Simulation summary

Calculations on BaGaAsO (P6₃mc, #186) with HSE06 with spin–orbit coupling yield an intrinsic Seebeck coefficient at 900 K of -642 uV/K.

Calculations on TbDyI₆ (C2, #5) with r²SCAN+rVV10 yield a hole effective mass at 12° from the normal to the ab plane of 0.64 mₑ, a valence-band hole effective mass at an angle of 12° to a of 1.8 mₑ and a hole effective mass along the b axis of 4.0 mₑ.

Calculations on V₄NiRh₄ (I4/mmm, #139) with r2SCAN meta-GGA yield a principal component of the electric field gradient at the vanadium site of -0.60 ×10²¹ V/m², a quadrupole asymmetry parameter for vanadium of 0.76, a modulus of the vanadium nuclear quadrupole coupling e²Qq/h of 0.755 MHz, a highest nuclear quadrupole resonance frequency of vanadium of 0.152 MHz, a principal component of the electric field gradient at the nickel site of -0.43 ×10²¹ V/m² and a quadrupole asymmetry parameter for nickel of 0.10.

Calculations on TlBiP₂Se₆ (P2₁/c, #14) with HSE06 hybrid DFT yield a calculated minimum direct energy gap of 1.87 eV, a calculated band gap with SOC of 1.41 eV and a calculated lowest direct bandgap including spin-orbit interaction of 1.47 eV. Experimentally, TlBiP2Se6 (P21/c) has a band gap of 1.23 eV (powder, 295 K, diffuse reflectance) and a band gap of 1.27 eV (powder, 295 K, diffuse reflectance).

Calculations on Sc₄CBi₂N (P3̄m1, #164) with r2SCAN meta-GGA (remark: metallic, and in good metals electrons carry most of the heat) yield a Pugh's ratio B/G of 1.91, a longitudinal wave velocity of 4.92 km s⁻¹, a transverse sound velocity of 2.73 km s⁻¹, a vm of 3.05 km s⁻¹, a Debye temperature TD of 344 K and a κph,min of 0.83 W/m·K.

With MN15, we obtain for SnPbGe2Si8 (P1) a calculated lowest direct bandgap of 2.134 eV.

Calculations on SrAtF (P4/nmm, #129) with r²SCAN+rVV10 shifted to the HSE06 gap yield a refractive index in the long-wavelength limit of 1.99, an optical dielectric constant of 3.94, a RI at 589 nm of 2.05, a long-wavelength birefringence of 0.076, a birefringence value (Δn) at λ = 589 nm of 0.089 and an Abbe number of 22.

With r2SCAN meta-GGA, we obtain for La₃Mn₂Si₂N₃ (I4/mmm, #139) a Bader volume averaged over La sites of 20.0 Å^3, a Bader volume averaged over Mn sites of 13.6 Å^3, a Bader volume averaged over Si sites of 15.2 Å^3 and a Bader volume averaged over N sites of 16.4 Å^3.

With r2SCAN meta-GGA, we obtain for TaMn8Ru3 (P3m1) a calculated VBM–CBM gap of 0.00 eV.

With r²SCAN+U, we obtain for a (010)-oriented SrMnO₃ surface (C222₁, #20) (terminated by half a plane of Sr₂O₂ over 2 O) a surface relaxation Δz of the outer Sr atoms (relative to the slab center, outward positive) of -0.30 Å and a surface relaxation Δz of the outer O atoms (relative to the slab center, outward positive) of -0.20 Å.

With DFT (PBEsol), we obtain for HfSiC₂ (R3m, #160) a calculated VBM–CBM gap of 0.68 eV.

Calculations on Ba3SrRu2O9 (P-3m1) with r2SCAN meta-GGA yield a one-dimensional r.m.s. amplitude of vibration of barium atoms at 298 K of 0.092 Å, a one-dimensional r.m.s. amplitude of vibration of strontium atoms at 298 K of 0.067 Å, a one-dimensional r.m.s. amplitude of vibration of ruthenium atoms at 298 K of 0.059 Å and a one-dimensional r.m.s. amplitude of vibration of oxygen atoms at 298 K of 0.107 Å.